Computed values

## Y<sub>3</sub>Pt<sub>3</sub>Al<sub>8</sub> (C2/m)
r²SCAN results
Y 4d partial density of states at the Fermi level per eV per Y atom: 0.52
Pt 5d partial density of states at the Fermi level per eV per Pt atom: 0.16
Al 3p partial density of states at the Fermi level per eV per Al atom: 0.21

## PbEu(OH)<sub>2</sub>Br<sub>2</sub> (Cm)
r²SCAN results
V/N: 19.2 Å^3/atom

## double perovskite La<sub>2</sub>MgZrO<sub>6</sub>, calculated at 600 K
r²SCAN results
lattice thermal conductivity along the a axis: 2.2 W m-1 K-1
κ<sub>L</sub> along b: 1.9 W m-1 K-1
κ<sub>lat</sub> (c axis): 2.2 W m-1 K-1

## KHg<sub>2</sub>InSe<sub>4</sub> (I222)
GGA-PBEsol results
theoretical electronic band gap: 1.25 eV

## CaAs<sub>2</sub>O<sub>6</sub> (P-31m)
r²SCAN results
principal EFG component V<sub>zz</sub> at the Ca site: -2.51 ×10²¹ V/m²
asymmetry parameter of the electric field gradient at Ca: 0.00
Ca quadrupolar coupling constant C<sub>Q</sub> (absolute value): 2.48 MHz
highest zero-field quadrupole resonance frequency of the Ca nuclei: 0.531 MHz
principal EFG component V<sub>zz</sub> at the As site: 1.34 ×10²¹ V/m²
asymmetry parameter of the electric field gradient at As: 0.00

## B20 PtAl (P213), -0.8% biaxial strain in the (111) plane
HSE results
theoretical electronic band gap: 0.00 eV
observed: unstrained PtAl (P213): band gap 0 eV (a metal, no gap)

## HfGeTe (P4/nmm), hole carriers
HSE06 + spin-orbit coupling results
highest power factor normalised by the relaxation time at 900 K: 1.7 ×10¹⁰ W/(m K² s)

## InSbS<sub>3</sub> (101) surface (Pnma), terminated by Sb over S and S
r²SCAN+rVV10 results
unoccupied surface-state position below the conduction band edge: 0.93 eV
directionally averaged tensile surface stress: 0.4 N/m

## wurtzite AlN (P63mc), interstitial N, in the growth that favours it most
r²SCAN with HSE06 band edges results
energy of defect formation with the Fermi level at the gap centre: 5.91 eV

## ZnBe15O16 (P3m1)
r²SCAN results
theoretical electronic band gap: 6.67 eV

## Pd<sub>3</sub>InAs<sub>3</sub> (Pca2<sub>1</sub>)
r²SCAN+rVV10 results
net magnetic moment μ: 0.00 Bohr magnetons per atom

## C16H15AgN4O3S (P-1)
r²SCAN+rVV10 results
average Bader volume per Ag atom: 21.2 Å^3
average Bader volume per C atom: 10.9 Å^3
average Bader volume per O atom: 16.9 Å^3
average Bader volume per N atom: 11.1 Å^3
average Bader volume per H atom: 6.5 Å^3
average Bader volume per S atom: 5.1 Å^3

## NiRhSe6 (P-1)
r²SCAN results
distance to the convex hull: 83 meV per atom
E<sub>coh</sub>: 3.41 eV/atom
D<sub>calc</sub>: 5.73 g/cc

## C30H39N3O7 (P1)
r²SCAN+rVV10 results
C 2p orbital occupancy per atom: 2.8
mean energy of the filled carbon 2p states measured from the valence band edge: -4.71 eV
H 1s orbital occupancy per atom: 0.7
mean energy of the filled hydrogen 1s states measured from the valence band edge: -5.16 eV
O 2p orbital occupancy per atom: 4.5
mean energy of the filled oxygen 2p states measured from the valence band edge: -3.47 eV

## Ba<sub>2</sub>ZnBiSb (Cmc2<sub>1</sub>), hole carriers
r²SCAN + spin-orbit coupling results
remark: The undoped crystal's own electrons and holes change the coefficient by 10 μV/K or more up to 10¹⁸ per cm³ at 300 K, up to 10¹⁹ at 600 K and up to 10¹⁹ at 900 K, and the second set's often at heavier doping and lower temperature too. Those values, of which some even have their sign reversed, hang on the gap, and on giving electrons and holes the same relaxation time. r2SCAN usually makes a gap too narrow. HSE06 gives these bands a gap of 0.25 eV
S (900 K, doping 1e+18 cm⁻³): -11 μV/K
S (900 K, doping 1e+19 cm⁻³): 95 μV/K
S (900 K, doping 1e+20 cm⁻³): 170 μV/K
S (900 K, doping 1e+21 cm⁻³): 51 μV/K

## NiRhTeO<sub>6</sub> (P4<sub>2</sub>nm)
HSE results
theoretical direct gap E<sub>g</sub>^dir: 1.57 eV